compound  symmetry  case  theory  remark  result  experiment
CuMg4La  P-62m  (10-10) slab, outermost layer Cu, subsurface Mg  r2SCAN meta-GGA  -  E_vac − E_F 3.4 eV  -
VTi2CN2  I4/mmm  (001) slab, d_slab = 12.7 Å  SevenNet-0 (machine-learned potential)  -  surface energy 1.2 J m-2  -
2H-WS2  P63/mmc  sheet, 1 layer  DFT-LDA  -  surface electron affinity (EA) 3.8 eV  WS2 (R3m): surface electron affinity 3.62 eV (film, 1 layer, inverse photoemission with UPS)
YCuSe2  P3m1  -  r²SCAN shifted to the HSE06 gap  -  calculated energy difference ΔE (absorption onset minus band gap) 0.52 eV; E_onset (direct absorption, α = 10/μm) 2.80 eV; coefficient of direct absorption for 589 nm light 0.00 per μm; ideal solar cell efficiency η (thickness L = 0.5 μm, direct absorption) 9.1 %  -
dicesium telluride (Cs2Te)  Pnma  p-type transport  r²SCAN + spin-orbit coupling  -  thermopower S with 1e+18 carriers/cm³ at 900 K 768 uV/K; thermopower S with 1e+19 carriers/cm³ at 900 K 569 uV/K; thermopower S with 1e+20 carriers/cm³ at 900 K 372 uV/K; thermopower S with 1e+21 carriers/cm³ at 900 K 181 uV/K  -
HgCd2ZnS3Se  Pm  -  AM05  -  calculated band-gap energy 0.4 eV  -
RbEuN3H6  C2/c  -  r2SCAN meta-GGA  -  formation energy from the elements -0.5 eV/atom  -
Co3Zr gate electrode on a-Al2O3  -  -  r2SCAN meta-GGA  a learned potential made the glass  work function of the separated electrode 3.563 eV; work of separation W_sep without relaxation 2.511 J m-2  -
YPdGa  P-6m2  -  r2SCAN meta-GGA  -  hyperbolic bandwidth 0.00 eV; mean interband ε″ (800–2500 nm) 34  -
Ga4BaGe3  P4/mmm  -  r2SCAN meta-GGA  -  PDOS(E_F) of barium 5d orbitals per eV per atom of Ba 0.25; PDOS(E_F) of gallium 4s orbitals per eV per atom of Ga 0.081; PDOS(E_F) of gallium 4p orbitals per eV per atom of Ga 0.22; PDOS(E_F) of germanium 4s orbitals per eV per atom of Ge 0.081; PDOS(E_F) of germanium 4p orbitals per eV per atom of Ge 0.15  -
GaSc31Se32S16  C2/m  (10-1) slab  r2SCAN meta-GGA  -  surface energy 0.5 J m-2  -
6H-SiC (0001) covered by Ti2In5  -  -  r²SCAN with HSE06 band edges  this method failed its lab check  Schottky barrier height for electrons 1.15 eV; Schottky barrier height for holes 1.76 eV  -
KBaVF6  P3m1  -  DFT (PBEsol)  -  largest on-site spin moment 1.585 μB  -
RhV2Ti2  I4/mmm  -  r2SCAN meta-GGA  -  ε_2^inter(0.5 eV) 91; ε_2^inter(0.75 eV) 69; ε_2^inter(1 eV) 57; ε_2^inter(1.25 eV) 41; ε_2^inter(1.5 eV) 33; ε_2^inter(2 eV) 25  -
alpha-trizinc divanadate  -  -  r2SCAN meta-GGA  -  formation energy from the elements -2.2 eV/atom  -
InDy3Se2  Immm  (010) slab  r²SCAN+rVV10  -  E_vac − E_F 3.5 eV  -
YCl3  C2/m  electrons  HSE06 + spin-orbit coupling  -  maximum PF/τ at 300 K 15 ×10¹⁰ W/(m K² s); maximum PF/τ at 600 K 31 ×10¹⁰ W/(m K² s); maximum PF/τ at 900 K 40 ×10¹⁰ W/(m K² s)  -
GeS (100) [Pnma]/CdSe (110) [F-43m]  -  -  r²SCAN+rVV10  -  ideal work of separation 0.28 J m-2; shortest nearest-neighbor distance across the interface 3.23 Å; interface dipole barrier -0.20 eV  -
InCr2VO6  R3  at 600 K  r²SCAN+U  -  a-axis phonon thermal conductivity κ_ph 5.3 W m⁻¹ K⁻¹; lattice thermal conductivity κ_l in the b direction 5.3 W m⁻¹ K⁻¹; κ_lat (c axis) 5.6 W m⁻¹ K⁻¹  -
Pu2Pt4GaSi3  P-4m2  -  r2SCAN meta-GGA  -  absolute value of the spin moment μ_S at the Pu site (SOC included) 4.73 μB  -
PbS (110) [Fm-3m]/Ge (100) [Fd-3m] interface, lattice match 4  -  -  r²SCAN+rVV10 with HSE06 band edges  -  valence band offset of the film with respect to the substrate -0.338 eV; conduction band offset of the film with respect to the substrate -0.566 eV  -
InAu3La  Cmcm  -  r2SCAN meta-GGA  -  plasma energy 4.68 eV; root mean square (RMS) electron velocity on the Fermi surface 6.38 ×10⁵ m/s; product of resistivity and mean free path 15.3 ×10⁻¹⁶ Ω m²; lowest free-carrier plasma energy 4.36 eV; maximum plasma frequency 5.21 eV; ρ_0λ along the best axis 12.2 ×10⁻¹⁶ Ω m²  -
Sn3Pb2BaTe6  C2/m  -  r²SCAN+rVV10  -  barycentre of the filled part of the Sn 5s band referenced to the valence band edge E_v -5.84 eV; n(Sn 5p) per atom summed over filled states 1.9; n(Te 5s) per atom summed over filled states 1.8; barycentre of the filled part of the Te 5s band referenced to the valence band edge E_v -10.88 eV; n(Te 5p) per atom summed over filled states 4.5; barycentre of the filled part of the Te 5p band referenced to the valence band edge E_v -2.23 eV  -
Ag2B  Fm-3m  -  mBEEF  -  N(E) within ~0.4 eV of E_F 0.383 states/eV per atom  -